Computed values

Formula; Symmetry; Functional; Remark; Result; experiment
H; No. 139; LDA; without LO-TO splitting; highest Γ-point phonon frequency 4079 1/cm; H2 (P63/mmc): highest zone-centre phonon 4150 cm⁻¹ (coherent Raman spectroscopy of the Q1(0) vibron)
Sn₂Sc₆C; No. 225; r²SCAN; -; electron count per formula unit in the interstitial region 0.45; -
amorphous Sb26As23Ge21Te30; -; r2SCAN with HSE06's shift; "a learned potential made the glass; this method failed a lab check: Tauc gap, between like materials"; calculated Tauc bandgap Eg 0.433 eV; -
Pu₃AgCs₂O₁₂; No. 166; r2SCAN+U; -; net magnetization 0.06 μB per atom; -